DFT results

alpha-Ti | GGA-PBEsol | resistivity from phonons at 300 K (in the basal plane): 50.23 μΩ cm | resistivity from phonons at 300 K (along c): 48.28 μΩ cm | electron-phonon coupling constant λ: 0.610 | electrons' mean free path at 300 K: 2.630 nm; vs measured: resistivity = 45.35 μΩ cm (single crystal, in the basal plane, 273 K), resistivity = 48 μΩ cm (hexagonal, single crystal, along c, 298 K), electron–phonon coupling constant = 0.38 (empirical, from tunnelling, Tc and specific heat)
tetragonal ZrAg intermetallic (No. 129), on the lattice of TiAg | r²SCAN | resistivity from phonons at 300 K (in the basal plane): 11.95 μΩ cm | electrons' mean free path at 300 K: 12.22 nm
hexagonal titanium tungsten nitride (TiWN2) (No. 187) | r²SCAN (remark: doubtful) | resistivity from phonons at 300 K (in the basal plane): 24.89 μΩ cm | resistivity from phonons at 300 K (along c): 52.95 μΩ cm | electron-phonon coupling constant λ: 0.097 | electrons' mean free path at 300 K: 20.99 nm
NbP (P-6m2) | r²SCAN (remark: doubtful) | resistivity from phonons at 300 K (in the basal plane): 32.58 μΩ cm | resistivity from phonons at 300 K (along c): 14.87 μΩ cm | electron-phonon coupling constant λ: 0.094 | electrons' mean free path at 300 K: 20.25 nm; vs measured: NbP (I41md): resistivity = 73 μΩ cm (300 K)
Ti2CGe MAX phase (No. 194), at 12 GPa | GGA-PBEsol | resistivity from phonons at 300 K (in the basal plane): 11.86 μΩ cm | resistivity from phonons at 300 K (along c): 12.47 μΩ cm | electron-phonon coupling constant λ: 0.253 | electrons' mean free path at 300 K: 11.60 nm; vs measured: Ti2CGe (211 MAX phase, P63/mmc) at ambient pressure: resistivity = 30 μΩ cm (300 K)
rhombohedral tungsten titanium nitride (WTiN) (No. 160), on the lattice of WMoN | GGA-PBEsol | resistivity from phonons at 300 K (in the basal plane): 46.09 μΩ cm | resistivity from phonons at 300 K (along c): 33.55 μΩ cm | electron-phonon coupling constant λ: 0.837 | electrons' mean free path at 300 K: 2.460 nm
tetragonal RuRhAl2 intermetallic (No. 123), 1 + 1 superlattice | GGA-PBEsol | resistivity from phonons at 300 K (in the basal plane): 6.928 μΩ cm | resistivity from phonons at 300 K (along c): 5.595 μΩ cm | electron-phonon coupling constant λ: 0.212 | electrons' mean free path at 300 K: 19.08 nm
Pt (Fm-3m), -1.2% biaxial strain in the (001) plane | r²SCAN | resistivity from phonons at 300 K (in the basal plane): 9.873 μΩ cm | resistivity from phonons at 300 K (along c): 9.594 μΩ cm | electron-phonon coupling constant λ: 0.667 | electrons' mean free path at 300 K: 5.289 nm; vs measured: unstrained Pt (Fm-3m): resistivity = 10.6 μΩ cm (bulk), electron–phonon coupling constant = 0.6 (empirical, from tunnelling, Tc and specific heat); unstrained Pt (fcc, Fm-3m): resistivity = 9.83 μΩ cm (273 K)
tetragonal ruthenium oxide (RuO2) (No. 136), at 1.5 GPa | GGA-PBEsol | resistivity from phonons at 300 K (in the basal plane): 38.45 μΩ cm | resistivity from phonons at 300 K (along c): 40.02 μΩ cm | electron-phonon coupling constant λ: 0.912 | electrons' mean free path at 300 K: 4.388 nm; vs measured: RuO2 (P42/mnm) at ambient pressure: resistivity = 35.2 μΩ cm (295 K), resistivity = 36 μΩ cm (along c, 295 K, AC four-probe)
trigonal HfZrCAs (No. 156) | GGA-PBEsol (remark: doubtful) | resistivity from phonons at 300 K (in the basal plane): 79.51 μΩ cm | resistivity from phonons at 300 K (along c): 184.4 μΩ cm | electron-phonon coupling constant λ: 1.129 | electrons' mean free path at 300 K: 1.831 nm
Nb2InC MAX phase | r²SCAN | resistivity from phonons at 300 K (in the basal plane): 20.20 μΩ cm | resistivity from phonons at 300 K (along c): 40.68 μΩ cm | electron-phonon coupling constant λ: 0.383 | electrons' mean free path at 300 K: 6.574 nm
hexagonal tantalum nitride (TaN) (No. 189) | GGA-PBEsol | resistivity from phonons at 300 K (in the basal plane): 10.56 μΩ cm | resistivity from phonons at 300 K (along c): 10.82 μΩ cm | electron-phonon coupling constant λ: 0.113 | electrons' mean free path at 300 K: 33.61 nm; vs measured: resistivity = 128 μΩ cm (ε)
anti-CdI2-type Ta2C | r²SCAN | resistivity from phonons at 300 K (in the basal plane): 15.25 μΩ cm | resistivity from phonons at 300 K (along c): 12.05 μΩ cm | electron-phonon coupling constant λ: 0.196 | electrons' mean free path at 300 K: 17.71 nm; vs measured: resistivity = 49 μΩ cm (293 K)
rhombohedral Ga2PAs (No. 166), on the lattice of Al2PAs | GGA-PBEsol | resistivity from phonons at 300 K (in the basal plane): 19.60 μΩ cm | resistivity from phonons at 300 K (along c): 19.09 μΩ cm | electron-phonon coupling constant λ: 1.036 | electrons' mean free path at 300 K: 4.499 nm
trigonal tantalum titanium carbide (TaTi2C3) (No. 164) | GGA-PBEsol | resistivity from phonons at 300 K (in the basal plane): 16.09 μΩ cm | resistivity from phonons at 300 K (along c): 14.27 μΩ cm | electron-phonon coupling constant λ: 0.409 | electrons' mean free path at 300 K: 8.398 nm
hcp Cd | GGA-PBEsol | resistivity from phonons at 300 K (in the basal plane): 7.271 μΩ cm | resistivity from phonons at 300 K (along c): 9.025 μΩ cm | electron-phonon coupling constant λ: 0.432 | electrons' mean free path at 300 K: 16.32 nm; vs measured: resistivity = 6.8 μΩ cm (hexagonal, single crystal, in the basal plane, 293 K), resistivity = 7.79 μΩ cm (hcp, along c, 298 K), electron–phonon coupling constant = 0.42 (empirical value)
LaAl4 (I4/mmm) | r²SCAN | resistivity from phonons at 300 K (in the basal plane): 25.58 μΩ cm | resistivity from phonons at 300 K (along c): 20.23 μΩ cm | electron-phonon coupling constant λ: 0.535 | electrons' mean free path at 300 K: 6.421 nm
tetragonal tantalum titanium carbide (TaTiC2) (No. 123), 1 + 1 superlattice | r²SCAN | resistivity from phonons at 300 K (in the basal plane): 15.92 μΩ cm | resistivity from phonons at 300 K (along c): 14.26 μΩ cm | electron-phonon coupling constant λ: 0.530 | electrons' mean free path at 300 K: 6.423 nm
WC-type MoC | GGA-PBEsol | resistivity from phonons at 300 K (in the basal plane): 7.234 μΩ cm | resistivity from phonons at 300 K (along c): 8.542 μΩ cm | electron-phonon coupling constant λ: 0.174 | electrons' mean free path at 300 K: 23.25 nm; vs measured: MoC (hexagonal): resistivity = 50 μΩ cm; MoC (phase not stated): electron–phonon coupling constant = 0.67
rhombohedral zirconium vanadium carbide (ZrVC) (No. 160) | r²SCAN | resistivity from phonons at 300 K (in the basal plane): 37.40 μΩ cm | resistivity from phonons at 300 K (along c): 35.59 μΩ cm | electron-phonon coupling constant λ: 0.604 | electrons' mean free path at 300 K: 2.905 nm
tetragonal tantalum zirconium carbide (TaZrC2) (No. 115) | GGA-PBEsol | resistivity from phonons at 300 K (in the basal plane): 17.10 μΩ cm | resistivity from phonons at 300 K (along c): 18.40 μΩ cm | electron-phonon coupling constant λ: 0.377 | electrons' mean free path at 300 K: 8.593 nm
osbornite (TiN), +0.8% uniaxial strain along [111] | r²SCAN | resistivity from phonons at 300 K (in the basal plane): 17.18 μΩ cm | resistivity from phonons at 300 K (along c): 17.55 μΩ cm | electron-phonon coupling constant λ: 0.771 | electrons' mean free path at 300 K: 3.624 nm; vs measured: unstrained TiN (Fm-3m): resistivity = 25 μΩ cm (bulk)
tetragonal ZrH2, at 4 GPa | r²SCAN | resistivity from phonons at 300 K (in the basal plane): 12.98 μΩ cm | resistivity from phonons at 300 K (along c): 12.78 μΩ cm | electron-phonon coupling constant λ: 0.200 | electrons' mean free path at 300 K: 16.28 nm
MoSb (P-6m2) | r²SCAN | resistivity from phonons at 300 K (in the basal plane): 23.59 μΩ cm | resistivity from phonons at 300 K (along c): 22.18 μΩ cm | electron-phonon coupling constant λ: 0.356 | electrons' mean free path at 300 K: 7.695 nm